Simulation summary

an optimally tuned hybrid with spin-orbit coupling run on CsNa2BP2 (I4/mmm) finished: calculated band gap = 3.3 eV
DFT (r2SCAN) run on Rb2HgO2 (I4/mmm, no. 139) finished: calculated band gap = 2.6 eV
GW (G0W0 from PBE) run on Al2AsSb (P-4m2), +0.75% biaxial strain in the (001) plane finished: calculated band gap = 1.3 eV
DD-r2SCANH run on magnesium orthotitanate (Imma, no. 74) finished: calculated band gap = 6.4 eV
hybrid DFT (HSE06) run on K2TlSbI6 (R3, no. 146) finished: calculated band gap = 2.1 eV
hybrid DFT (HSE06) run on NaNbN2 (R-3m, no. 166) finished: calculated band gap = 2.0 eV
DFT (LDA) run on w-BN (P63mc) finished: calculated band gap = 5.0 eV; vs measured: BN (hexagonal, P63/mmc): band gap 6.0 eV (direct)
DFT (r2SCAN) run on barium (Im-3m, no. 229), +1.2% axial strain in the [111] direction finished: calculated band gap = 0.0 eV; vs measured: unstrained Ba (Im-3m): band gap 0 eV (a metal, no gap)
DFT (r2SCAN) run on CsPd2Ag (R-3m, no. 166) finished: calculated band gap = 0.0 eV
GW (G0W0 from PBE) run on MgGaAlSe4 (I-4, no. 82) finished: calculated band gap = 3.6 eV
hybrid DFT (HSE06) run on KCuSe (P63/mmc, no. 194) finished: calculated band gap = 1.4 eV
hybrid DFT (HSE06) run on zinc-blende CdS (F-43m) finished: calculated band gap = 1.9 eV; vs measured: band gap 2.42 eV (sphalerite, 298 K)
PBE+D3 run on B3 zinc oxide, (001) plane strained biaxially by +1.2% finished: calculated band gap = 0.8 eV; vs measured: unstrained ZnO (zinc blende, F-43m): band gap 3.27 eV
hybrid DFT (HSE06) run on ordered K0.5Li0.5I (P63/mmc, no. 194) finished: calculated band gap = 4.8 eV
hybrid DFT (HSE06) run on NaTlZn2F6 (P4/mmm, no. 123) finished: calculated band gap = 5.2 eV
hybrid DFT (HSE06) run on Nb3Cl7 (Cm, no. 8) finished: calculated band gap = 0.8 eV
DFT (r2SCAN) run on MAX-phase Ti2CGe finished: calculated band gap = 0.0 eV; vs measured: band gap 0 eV (a metal, no gap)
r2SCAN+D4 run on AgAuS (P21/m) finished: calculated band gap = 0.5 eV
HSE06@PBE run on B2AsSb (R3m, no. 160), (11-20) plane strained biaxially by +4.5% finished: calculated band gap = 0.9 eV
DFT (r2SCAN) run on LaCrC2 (Amm2) finished: calculated band gap = 0.0 eV
DD-RSH-CAM with spin-orbit coupling run on K2HgSnTe4 (I-42m, no. 121) finished: calculated band gap = 1.2 eV
hybrid DFT (HSE06) run on Ca3N2H4 (R-3m, no. 166) finished: calculated band gap = 3.2 eV
hybrid DFT (HSE06) run on rock salt germanium telluride finished: calculated band gap = 0.5 eV; vs measured: GeTe (R3m): optical gap 0.8 eV (crystalline, approximate absorption edge, probably Burstein-shifted above the true gap)
DFT (r2SCAN) run on vanadium arsenide (P63/mmc, no. 194) finished: calculated band gap = 0.0 eV; vs measured: VAs (Pnma): band gap 0 eV (metallic, no gap)